Simulation summary

When Ba$_{3}$LaCd$_{4}$ [P4/mmm] is calculated with r2SCAN meta-GGA, the states at the Fermi level per eV per atom of its element (Ba 5d) is 0.77, the states at the Fermi level per eV per atom of its element (La 5d) is 0.87, the states at the Fermi level per eV per atom of its element (La 4f) is 0.13 and the states at the Fermi level per eV per atom of its element (Cd 4d) is 0.007.

We ran r2SCAN+rVV10 on AlCrSe$_{3}$ [Cmc2$_{1}$] and found that its electron mass (along c) is 0.62 m_e, its electron mass (along b) is 1.1 m_e and its electron mass (along a) is 1.3 m_e.

We ran r2SCAN+rVV10 on SrCa$_{2}$Cl$_{6}$ [P$\bar{3}$1m] and found that its mean Bader basin volume (Sr) is 19.3 Å³, its mean Bader basin volume (Ca) is 13.0 Å³ and its mean Bader basin volume (Cl) is 35.4 Å³.

We ran GGA-PBEsol on MgGaAlSe$_{2}$STe [P1] and found that its static permittivity is 9.

We ran r2SCAN+U on FeSn(PO$_{4}$)$_{2}$ [P2$_{1}$/m] (absolute temperature 600 K) and found that its lattice thermal conductivity is 2.9 W/(m K), its isotopically pure lattice thermal conductivity is 2.9 W/(m K), its lattice thermal conductivity in 100 nm grains is 2.3 W/(m K), its lattice thermal diffusivity is 0.98 mm²/s, its isochoric heat capacity is 2.97 MJ/(m³ K) and its heat capacity weighted anharmonic linewidth percent of frequency is 3.8.

We ran r2SCAN meta-GGA on KAlP$_{4}$O$_{12}$ [C2/m] and found that its bulk modulus is 51 GPa.

When Ti2TcGa [P4/mmm] is calculated with r2SCAN meta-GGA, the volume is 15 Å³ per atom.

When electron transport in cubic SrSnO$_{3}$ is calculated with HSE06 with spin–orbit coupling, the Seebeck coefficient at 900 K (doping 1e+18 per cm³) is -448 μV/K, the Seebeck coefficient at 900 K (doping 1e+19 per cm³) is -255 μV/K and the Seebeck coefficient at 900 K (doping 1e+20 per cm³) is -95 μV/K.

When NbWO$_{5}$ [C2/c] is calculated with r2SCAN+U (remark: has imaginary modes; without LO-TO splitting), the top optical phonon is 940 cm⁻¹.

We ran r2SCAN+rVV10 on SbH$_{3}$SO$_{4}$F$_{6}$ [P$\bar{1}$] and found that its elastic constant (C45) is 2.0 GPa, its elastic constant (C46) is -1.7 GPa and its elastic constant (C56) is -2.4 GPa.

When ordered Sr$_{0.5}$Ca$_{0.5}$Te [R$\bar{3}$m] is calculated with r2SCAN+rVV10 shifted to the HSE06 gap, the refractive index at long wavelengths is 2.37, the electronic permittivity is 5.62, the refractive index at 589 nm is 2.54, the birefringence at long wavelengths is 0.003, the birefringence at 589 nm is 0.005 and the onset of direct absorption at 1 per μm is 3.36 eV.

We ran HSE06 hybrid DFT on Ag$_{5}$PSe$_{4}$Br$_{2}$ [Amm2] and found that its theoretical least direct gap is 1.97 eV and its theoretical band gap with spin-orbit coupling is 1.85 eV.

We ran GGA-PBEsol on Ir$_{2}$Ni$_{4}$Al$_{2}$C [P4/mmm] and found that its volume is 12 Å³ per atom.

When Y$_{3}$Mg$_{3}$Zn$_{2}$Al [P$\bar{6}$2m] is calculated with r2SCAN meta-GGA, the quadrupole coupling size (Al) is 3.05 MHz and the highest NQR line (Al) is 0.915 MHz.

We ran r2SCAN meta-GGA on La2Au5Al3 [Ibam] and found that its interband ε2 (3 eV) is 7.4 and its interband ε2 (5 eV) is 7.3.

We ran r2SCAN+rVV10 on Pm-3m TiTc(110) on Pbca PdSe2(001) (remark: this method failed a lab check: work of separation) and found that its work of separation is 2.89 J/m².

We ran r2SCAN meta-GGA on SrTaF$_{7}$ [P2$_{1}$/m] and found that its theoretical least direct gap is 6.38 eV.

When HfSnO$_{4}$ [I4$_{1}$md] is calculated with r2SCAN meta-GGA, the electrons per atom (filled shells, O 2p) is 5.0 and the band centre from the valence band top (filled shells, O 2p) is -2.35 eV.

When P63/mmc Pr(0001) on P-3m1 La2O3(0001) is calculated with r2SCAN+rVV10 (remark: this method failed a lab check: work of separation), the work of separation is 1.17 J/m².

We ran r2SCAN meta-GGA on Y8PSe4S3 [R-3m] and found that its permittivity at 633 nm (ε1) is -5.6 and its permittivity at 633 nm (ε2) is 5.0.

We ran PET-OMat-S (machine-learned potential) on Na2LaBiSe2S2 [P2/m] and found that its volume is 27 Å³ per atom.

When C on S's site next to Se on S's site in 2H-MoS2 [P63/mmc] is calculated with r2SCAN meta-GGA (remark: C_S–Se_S(-1) has its parts in two layers; C_S–Se_S(-2) has its parts in two layers), the transition level above valence band (-1/-2) is 1.06 eV.

We ran r2SCAN+rVV10 with HSE06 band edges on the Cl$_\text{O}$ defect in Li$_{2}$HPO$_{3}$·H$_{2}$O [P2$_{1}$/c] (Wyckoff 4e, x = 0.26, y = 0.14, z = 0.25, equilibrated with the competing phases the compound would decompose into) and found that its formation energy with Fermi level in mid gap is 0.59 eV.

When CuGa$_{2}$AsS$_{2}$ [I$\bar{4}$m2] is calculated with r2SCAN with spin–orbit coupling (remark: The undoped crystal's own electrons and holes change the coefficient by 10 μV/K or more up to 10¹⁹ per cm³ at 600 K and up to 10¹⁹ at 900 K, and the second set's often at heavier doping and lower temperature too. Those values, of which some even have their sign reversed, hang on the gap, and on giving electrons and holes the same relaxation time. r2SCAN usually makes a gap too narrow. HSE06 gives these bands a gap of 1.14 eV), the undoped conductivity over relaxation time (300 K) is 0.00080 ×10¹⁸ per Ω m s, the undoped conductivity over relaxation time (600 K) is 0.10 ×10¹⁸ per Ω m s and the undoped conductivity over relaxation time (900 K) is 0.64 ×10¹⁸ per Ω m s.

We ran r2SCAN meta-GGA on SrMg$_{2}$Si$_{2}$ [I4/mmm] (remark: metallic, and in good metals electrons carry most of the heat) and found that its electronic thermal conductivity by Wiedemann Franz at 300 K is 16 W/(m K), its bulk over shear modulus is 1.29, its longitudinal sound speed is 6.34 km/s, its transverse sound speed is 3.92 km/s, its mean sound speed is 4.32 km/s, its Debye temperature is 455 K and its minimum lattice thermal conductivity is 0.99 W/(m K).

We ran r2SCAN-L on ordered Hf$_{0.5}$Zr$_{0.5}$C [P$\bar{3}$m1] and found that its density of states within about 0.4 eV of the Fermi level is 0.144 states/eV per atom.

When NbPdCu$_{2}$ [Pmmn] is calculated with r2SCAN meta-GGA, the mean Bader charge (Nb) is 1.32 e, the mean Bader charge (Pd) is -0.79 e and the mean Bader charge (Cu) is -0.26 e.

We ran r2SCAN+rVV10 on Pm-3m LaMg(111) on Pm-3m Pd3Sn(111) and found that its work of separation is 2.70 J/m², its shortest distance across is 2.65 Å and its contact potential is -1.36 eV.

We ran r2SCAN with spin–orbit coupling on CrCoNi$_{2}$ [I$\bar{4}$m2] and found that its orbital moments (spins along c, Co) is 0.075 μB and its orbital moments (spins along a, Co) is 0.062 μB.

When high-temperature hexagonal BaAl$_{2}$O$_{4}$ is calculated with r2SCAN meta-GGA, the volume is 15 Å³ per atom. Experiment gives BaAl2O4 (P6322) a volume of 14.82 Å³/atom (diffraction).

When AlNaO4Sn [I-4, No. 82] is calculated with r2SCAN+rVV10 (remark: doubtful: it includes the strain energy of another functional's geometry), the energy of formation is -2.3 eV per atom.

When alpha-KGdW$_{2}$O$_{8}$ is calculated with HSE06 hybrid DFT, the theoretical least direct gap is 4.71 eV and the theoretical band gap with spin-orbit coupling is 4.63 eV. In the lab, it shows a band gap of 4.3 eV (single crystal) and a band gap of 4.05 eV.